Formula & Space group & System & experiment & Method & Remark & Result \\
\hline
Mn5Si3-type Zr$_{5}$Si$_{3}$ & - & gallium at the silicon position, substitution level 1/12 & - & GGA-PBEsol & - & N(E) within ~0.4 eV of E$_{F}$ 0.520 states/eV per atom \\
YNi4Si & Cmmm & - & - & r²SCAN & - & formation energy from the elements -0.59 eV atom⁻¹ \\
KCoVCl$_{6}$ & #5 & - & - & r2SCAN+U+rVV10 & - & electron band mass 12.00 m_e \\
ZnS & #156 & +2.4% biaxial strain in (0001), no Poisson relaxation & unstrained ZnS (phase not stated): band gap 3.7 eV (bulk) & GGA-PBEsol & - & computed bandgap energy 1.89 eV \\
BaOsF$_{6}$ & #166 & - & - & r2SCANh & - & V/N 14.7 Å^3/atom \\
Sc$_{10}$Ga$_{3}$Bi$_{3}$ & #189 & - & - & GGA-PBEsol & - & N(E) within ~0.4 eV of E$_{F}$ 0.807 states/eV per atom \\
YScRh$_{4}$ & #216 & - & - & r²SCAN & - & shear modulus of elasticity 70.3 GPa; Young's modulus 186 GPa; ν 0.32; crystallographic density D$_{x}$ 8.94 g/cm3; bulk modulus 177 GPa; universal anisotropic index 0.35 \\
Cs$_{2}$NpSnTe$_{4}$ & #10 & - & - & HSE & - & computed direct band gap 0.53 eV \\
CsAgFe2Br8 & P-3 & - & - & r2SCAN+U+rVV10 & - & in-plane (ab) hole effective mass 6.7 m_e; hole mass parallel to the c-axis 6.3 m_e \\
YMg$_{2}$Cr$_{3}$S$_{8}$ & #166 & T/K = 300 & - & r²SCAN & - & frequency ω at which the normalized cumulative κ$_{L}$ reaches 50% 54 1/cm; frequency ω at which the normalized cumulative κ$_{L}$ reaches 90% 160 1/cm \\
Ta$_{2}$Au$_{3}$ & #69 & - & - & r2SCAN+SOC & - & N(E) within ~0.4 eV of E$_{F}$ 0.611 states/eV per atom \\
C$_{14}$H$_{9}$Cu$_{2}$N$_{5}$S$_{2}$ & #2 & - & - & r2SCAN+rVV10 & - & m$_{h}$* (DOS) 4.3 m_e; N$_{V}$ (300 K) 2.3e+20 cm^-3; splitting of the top two valence bands 0.20 eV \\
HfAuAl$_{2}$ & #123 & - & - & r²SCAN & - & electronic density of states at the Fermi level N(E$_{F}$) 0.35 per eV per atom \\
hexagonal MoP(0001) contact on scheelite-type SrZnF$_{4}$(101) & - & - & - & r2SCAN+rVV10 with HSE06 band edges & this method failed a lab check: a barrier's change between two metals on one substrate & electron Schottky barrier 1.61 eV; hole Schottky barrier 6.05 eV \\
cubic antiperovskite K$_{3}$OI(100)/pyroxene-type BiGaO$_{3}$(001) & - & - & - & r2SCAN+rVV10 & - & work of separation 1.51 J/m²; d$_{min}$ (film–substrate) 2.18 Å; dipole-induced potential shift at the interface -3.62 eV \\
KAgCl$_{2}$ & #14 & - & - & r2SCAN+rVV10 & - & electron m* (∥ b) 0.40 m_e; electron effective mass along an axis tilted 10 degrees from [10$\bar{1}$] 0.48 m_e; electron effective mass along an axis tilted 10 degrees from [101] 0.61 m_e \\
ScNiAuZn & #216 & - & - & r²SCAN & - & real part ε$_{1}$ of the complex permittivity for 633 nm light -6.0; dielectric loss factor ε″ at 633 nm wavelength 11 \\
AgZn5 & Cmmm & - & - & PET-OMAD-S (machine-learned potential) & - & G$_{Hill}$ 13.85 GPa; isotropic Young's modulus in the Voigt–Reuss–Hill (VRH) scheme 39.87 GPa; energy relative to the P$\bar{6}$2m phase 25.82 meV atom⁻¹; Poisson's ratio (Voigt–Reuss–Hill average) 0.440; longitudinal acoustic velocity (polycrystalline average) 3.919 km/s; shear sound speed (polycrystalline) 1.287 km/s \\
10H-SiC & #156 & - & SiC (F-43m): formation enthalpy -73.1 kJ/mol (at 298 K) & r2SCAN+rVV10 & - & formation energy from the elements -0.32 eV atom⁻¹ \\
Rb$_{5}$SmO$_{4}$ & #59 & - & - & r2SCAN+rVV10 & 4f levels left out & energy above the hull (EAH) 28 meV atom⁻¹; crystallographic density D$_{x}$ 4.24 g/cm3 \\
RbTaTeO6 & Imma & - & - & r²SCAN & - & shortest Te–O distance 1.90 Å; shortest Ta–O distance 1.95 Å; shortest Rb–O distance 3.16 Å \\
Cs$_{2}$TlCl$_{3}$ & #71 & - & - & DFT-LDA & - & softest optical mode frequency at q = 0 (negative if unstable) -43.57 1/cm \\
Mg3Ni3MnO8 & R-3m & - & - & r2SCAN+U & - & K/μ 1.61; longitudinal sound velocity 7.89 km/s; transverse acoustic velocity 4.60 km/s; average sound velocity 5.11 km/s; Debye temperature (Θ$_{D}$) 713 K; glass limit of κ$_{lat}$ 2.1 W/(m·K) \\
K$_{2}$CN$_{2}$ & #12 & - & - & HSE & - & computed direct band gap 4.62 eV \\
a-Ta$_{21.7}$Nb$_{6.9}$O$_{71.4}$ & - & - & - & r2SCAN+rVV10 & a learned potential made the glass; this method failed its lab check; its conductivities tend to be low & vibrational thermal conductivity at 100 K in the Allen–Feldman model 0.369 W/(m·K); vibrational thermal conductivity at 150 K in the Allen–Feldman model 0.495 W/(m·K); vibrational thermal conductivity at 200 K in the Allen–Feldman model 0.582 W/(m·K); vibrational thermal conductivity at 250 K in the Allen–Feldman model 0.645 W/(m·K); vibrational thermal conductivity at 400 K in the Allen–Feldman model 0.752 W/(m·K); vibrational thermal conductivity at 500 K in the Allen–Feldman model 0.788 W/(m·K) \\
zircon-type HfSiO$_{4}$ & - & complex formed by titanium at the hafnium position and the hafnium vacancy & - & r²SCAN & Ti_Hf–v_Hf(-4) may not be converged & metastable transition level (-3/-4) above E$_{v}$ 1.21 eV \\
Ra$_{3}$GaN$_{3}$ & #62 & - & - & r²SCAN & - & magnetic moment 0.00 μ_B/atom \\
TiMnCoPt & #47 & - & - & r²SCAN & - & stiffness coefficient c$_{44}$ 67.6 GPa; stiffness coefficient c$_{55}$ 105 GPa; stiffness coefficient c$_{66}$ 120 GPa \\
fergusonite DyNbO$_{4}$ & - & - & - & r²SCAN & - & Dy-projected mean phonon frequency 137 1/cm; Nb-projected mean phonon frequency 266 1/cm; O-projected mean phonon frequency 444 1/cm \\
ZnGeAs$_{2}$ & #115 & - & - & vdW-DF & - & bulk elastic modulus 49 GPa \\
TiCoBi & F-43m & - & - & r²SCAN & - & stiffness coefficient c$_{11}$ 249 GPa; stiffness coefficient c$_{12}$ 79.1 GPa; stiffness coefficient c$_{44}$ 50.5 GPa \\
Ga$_{3}$AsTe$_{3}$ & #8 & - & - & r2SCAN+rVV10 & - & K/μ 1.59; longitudinal sound velocity 3.76 km/s; transverse acoustic velocity 2.20 km/s; average sound velocity 2.44 km/s; Debye temperature (Θ$_{D}$) 238 K; glass limit of κ$_{lat}$ 0.49 W/(m·K) \\